According to r²SCAN+rVV10, CaIn<sub>2</sub>Se<sub>4</sub> (I422, no. 97) has a computed band gap of 2.03 eV.
At the PBE0 level, Li<sub>3</sub>Hg<sub>2</sub>In<sub>3</sub>Te<sub>8</sub> (P-4, no. 81) shows a computed band gap of 2.20 eV.
According to r²SCAN, NaCaPt2P2 (Pmc21) has a computed band gap of 0.00 eV.
At the DD-r²SCANH with spin-orbit coupling level, Ag<sub>7</sub>HgZrTa<sub>7</sub>O<sub>24</sub> (R3, no. 146) shows a computed band gap of 3.61 eV.
At the r²SCAN level, FeRh<sub>2</sub>S<sub>4</sub> (P-1, no. 2) (ε_[001] = +1%, uniaxial) (remark: doubtful: so small a gap may close between the k-points) shows a computed band gap of 0.03 eV.
At the MS-PBEl level, Sc<sub>3</sub>AsS<sub>2</sub> (Immm, no. 71) shows a computed band gap of 0.00 eV.
According to HSE, Li2BeGeSe4 (I-4) has a computed band gap of 2.93 eV.
According to HSE, SrZn3(CO3)4 (R32) has a computed band gap of 5.97 eV.
At the r²SCAN level, ZrPd<sub>5</sub> (C2/m, no. 12) shows a computed band gap of 0.00 eV.
According to HSE, ordered Ta<sub>0.5</sub>Nb<sub>0.5</sub>O<sub>2</sub> (I4<sub>1</sub>md, no. 109) has a computed band gap of 1.09 eV.
According to r²SCAN, CaMgV<sub>2</sub>O<sub>7</sub> (C2, no. 5) has a computed band gap of 3.50 eV.
According to HSEsol, FeCo<sub>2</sub>Ni<sub>2</sub> (R3m, no. 160) (ε<sub>biax</sub> = +1.5% in the (0001) plane, all other strains zero) has a computed band gap of 0.00 eV.
At the HSE level, Y<sub>2</sub>SSe<sub>2</sub> (Immm, no. 71) (using the Sc<sub>2</sub>SSe<sub>2</sub> cell parameters) shows a computed band gap of 1.11 eV.
At the HSE level, CeS<sub>2</sub>I<sub>2</sub> (P-1, no. 2) shows a computed band gap of 1.66 eV.
According to r²SCAN+rVV10, SrTlI3 (Cmcm) has a computed band gap of 3.68 eV.
At the HSE level, K<sub>3</sub>Ag<sub>3</sub>As<sub>2</sub> (R-3m, no. 166) shows a computed band gap of 1.75 eV.
According to HSE, ScPSe<sub>3</sub>S (P-1, no. 2) has a computed band gap of 1.85 eV.
According to r²SCAN, Sn2Ta2O9 (C2/c) has a computed band gap of 3.27 eV.
At the HSE12s level, ZrHf2B6 (P6/mmm) shows a computed band gap of 0.00 eV.
At the SCAN0 level, BeHg<sub>3</sub>Te<sub>4</sub> (P3m1, no. 156) shows a computed band gap of 0.94 eV.
According to WC, Ta<sub>6</sub>WC<sub>7</sub> (C2/m, no. 12) has a computed band gap of 0.00 eV.
At the r²SCAN+D4 level, SrLaZn<sub>2</sub>Si<sub>2</sub>(11-20) (P-3m1, no. 164) (d<sub>slab</sub> = 4.2 Å) shows a computed band gap of 0.00 eV.
At the r²SCAN level, Pd<sub>9</sub>AlSn<sub>2</sub> (P4/mmm, no. 123) shows a computed band gap of 0.00 eV.
At the r²SCAN level, tetragonal rutile tin dioxide (ε_[001] = +3.6%, uniaxial) shows a computed band gap of 1.48 eV. As measured, unstrained SnO2 (P42/mnm) has a band gap of 3.5 eV (approximate).
At the HSE level, Sr<sub>2</sub>NiTeO<sub>6</sub> (Immm, no. 71) (FM configuration) shows a computed band gap of 3.10 eV. When Sr2NiTeO6 (C2/m) is measured, the optical gap is 3.71 eV (from a Tauc plot for direct transitions, at 298 K, by diffuse reflectance, on a powder).
According to r²SCAN+rVV10, MgHf<sub>2</sub>Ni<sub>2</sub>(100) (P4/mbm, no. 127) (d<sub>slab</sub> = 14.4 Å) has a computed band gap of 0.00 eV.
At the HSE level, β-magnesium pyrovanadate (ε_[010] = +1%, uniaxial) shows a computed band gap of 4.58 eV.
At the r²SCAN+rVV10 level, CuSn<sub>2</sub>As<sub>3</sub> (Imm2, no. 44) (spin polarisation off) shows a computed band gap of 0.00 eV.
According to HSE, ordered Mo<sub>0.25</sub>W<sub>0.75</sub>O<sub>3</sub> (Pm, no. 6) has a computed band gap of 2.60 eV.
According to HISS+SOC, BaTlS<sub>6</sub>I (P-6m2, no. 187) has a computed band gap of 0.00 eV.
According to r²SCAN, BaPdPtIn<sub>5</sub> (Imm2, no. 44) has a computed band gap of 0.00 eV.
At the r²SCAN+rVV10 level, Li4SrSb2 (R-3m) shows a computed band gap of 1.01 eV.